Computed values

With r²SCAN, we obtain for a pair made of a native C interstitial and the H interstitial in 4H-silicon carbide a donor level (+1/0) above E_v of 0.96 eV and an acceptor level (0/-1) above E_v of 2.30 eV.
Calculations on YHfCu2Ga2 (P-6m2) with r²SCAN yield an Y-projected spin moment magnitude from a calculation with spin-orbit coupling of 0.16 μB and a net spin moment with SOC of 0.77 μB per formula unit.
Calculations on Hf3Po2 (#139) with r2SCAN+rVV10 yield a R(450 nm) of 42 %, a R(550 nm) of 40 %, a R(633 nm) of 38 % and a R(650 nm) of 39 %.
Calculations on SrYAuTe3 (#11) with r2SCAN+rVV10 yield a mean atoms-in-molecules (AIM) charge on Sr of 1.48 e, a mean atoms-in-molecules (AIM) charge on Y of 1.86 e, a mean atoms-in-molecules (AIM) charge on Au of -0.36 e and a mean atoms-in-molecules (AIM) charge on Te of -0.99 e.
With r2SCAN with HSE06 band edges, we obtain for a native As interstitial in chalcopyrite GaAs0.5P0.5 a donor level (+1/0) above E_v of 0.97 eV, a donor level (+1/0) below E_c of 1.08 eV, an acceptor level (0/-1) above E_v of 0.97 eV and an acceptor level (0/-1) below E_c of 1.08 eV.
Calculations on AuPTe2 (#6) with r2SCAN+D3(BJ) yield a ΔE_f of 0.15 eV per atom.
With r²SCAN, we obtain for thulium formate (#160) a mean atoms-in-molecules (AIM) basin volume for Tm of 12.2 Å3, a mean atoms-in-molecules (AIM) basin volume for H of 4.0 Å3, a mean atoms-in-molecules (AIM) basin volume for C of 5.6 Å3 and a mean atoms-in-molecules (AIM) basin volume for O of 12.9 Å3.
With r2SCAN+rVV10, we obtain for RbI3O8 (#81) a volume per atom of 16.9 Å³ per atom.
Experiment gives Cu3Nb2O8 (P-1) a band gap of 2.5 eV (film, 145 nm, 295 K, UV-vis absorption edge). With PBE0, we obtain for a substitutional Au impurity at the Cu site (site 1 of 2) in Cu3Nb2O8 (#2) (1/6 substitution) (remark: not the ground state; doubtful: the cell isn't fully relaxed) a theoretical largest eigenvalue gap in the neighborhood of the Fermi level of 2.305 eV, a theoretical gap between the highest occupied and lowest unoccupied levels of 0.857 eV, a total spin magnetic moment of the cell of 4 μB and a largest local magnetic moment (spin contribution) of 0.760 μB.
With r²SCAN, we obtain for La2Ni3GaGe4 (#115) a crystallographic density D_x of 7.66 g/cc.
With LDA (VWN), we obtain for Sc2AgZn (#63) a theoretical band gap of 0.00 eV.
With PBEsol+SOC, we obtain for ordered Mg0.75Cd0.25S (#115) a volume per atom of 23.1 Å³ per atom.
With HSE06, we obtain for AlGeTaO6 (P42nm) (+2% uniaxial strain along [001]) an a-axis lattice constant of 4.489 Å, a c of 8.944 Å, a crystallographic density D_x of 6.938 g/cc, a nearest-neighbor distance averaged over all atoms of 1.911 Å, a d_min(Ge–first shell) of 1.895 Å and a distance from germanium to the furthest atom in its first coordination sphere of 1.914 Å.
With r2SCAN+rVV10, we obtain for the (10-10) BaSn2S2 surface (#164) (remark: perhaps lowered by a distortion) a surface energy γ of 0.54 J m-2.
With r²SCAN, we obtain for SrRhPdAs2 (#119) an electric field gradient V_zz at Sr of -1.64 ×10²¹ V/m², a strontium electric field gradient (EFG) asymmetry parameter of 0.00, an unsigned quadrupole coupling constant (QCC) of Sr of 12.1 MHz, a highest-frequency Sr NQR line of 2.01 MHz, an electric field gradient V_zz at Rh of 2.08 ×10²¹ V/m² and a rhodium electric field gradient (EFG) asymmetry parameter of 0.00.
Calculations on FeZr4S8 (C2/m) with r²SCAN yield a ΔE_f of -1.63 eV per atom.